formula & symmetry & case & functional & remark & highest-frequency Γ mode without LO–TO splitting [cm-1] & measured \\
\hline
Si3CGe2 & I-4m2 & -2.4% uniaxial strain along [110] & PET-OMAD-S (machine-learned potential) & without LO-TO splitting & 581 & - \\
As₃PTe₆ & #6 & - & r2SCAN+D3(BJ) & without LO-TO splitting & 266 & - \\
CuAl₂AsSe₂ & #119 & - & DFT (PBEsol) & without LO-TO splitting & 397 & - \\
Co₃Zn & #187 & - & HSE06 hybrid DFT & without LO-TO splitting & 273 & - \\
C20H8N2S4 & P21 & at 6 GPa & r2SCAN+D3(BJ) & without LO-TO splitting & 3315 & - \\
PbSnSSe & P21/m & - & DFT (PBEsol) & without LO-TO splitting & 186 & - \\
zirconium tritelluride (ZrTe₃) & #11 & - & r2SCAN+rVV10 & without LO-TO splitting & 213 & highest zone-centre phonon = 215 cm⁻¹ (monoclinic ZrTe3, 300 K, confocal Raman) \\
GaAl₂N₂P & #156 & - & DFT (PBEsol) & without LO-TO splitting & 696 & - \\